First-principles data

formula; space group; observed; theory; result
tetragonal ZrH2; -; linear thermal expansion coefficient = 9.3 10⁻⁶/K (polycrystal, 297 to 573 K, X-ray diffraction), heat capacity = 31 J/(mol K) (single crystal, 298 K), standard entropy = 35 J/(mol K) (single crystal, 298 K); PET-OMAD-S (machine-learned potential); "average linear CTE at room temperature 10.68 ppm/K; Grüneisen γ(300 K) 2.145; CP(T = 300 K) 30.90 J/(mol K); standard entropy at 298.15 K 35.04 J/(mol K)"
Ni3Sc6P4S2; Cmcm; -; r²SCAN, harmonic, at constant volume; isochoric heat capacity at 298 K from r2SCAN harmonic lattice dynamics 333 J/(mol K)
Al2Pt2Ba; I4/mmm; -; r²SCAN; "E above hull 27 meV atom⁻¹; E_coh per atom 5.11 eV/atom; electronic DOS g(EF) 0.41 per eV per atom; band-structure Sommerfeld coefficient γ_band 4.80 mJ/(mol K²); calculated density 8.90 g/cm³; spin-orbit-corrected formation energy per atom -0.969 eV/atom"
β-PtO2; -; -; PET-OMAD-S (machine-learned potential); "average linear CTE at room temperature 5.924 ppm/K; Grüneisen γ(300 K) 1.379; CP(T = 300 K) 54.00 J/(mol K); standard entropy at 298.15 K 49.65 J/(mol K)"
Cu4CaP2; P4_2/mnm; -; r²SCAN; "E above hull 0.0 meV atom⁻¹; E_coh per atom 4.00 eV/atom; electronic DOS g(EF) 0.17 per eV per atom; band-structure Sommerfeld coefficient γ_band 2.80 mJ/(mol K²); calculated density 5.96 g/cm³"
V4NbTi; F-43m; -; r²SCAN; "E above hull 62 meV atom⁻¹; E_coh per atom 4.95 eV/atom; electronic DOS g(EF) 1.65 per eV per atom; band-structure Sommerfeld coefficient γ_band 23.28 mJ/(mol K²); calculated density 6.40 g/cm³"
Al7CoTa2Ti2; Imm2; -; PBEsol+DMFT; Sommerfeld constant 20.88 mJ/(mol K²)
CoTaTi; Fmmm; -; PBEsol+DMFT; Sommerfeld constant 9.297 mJ/(mol K²)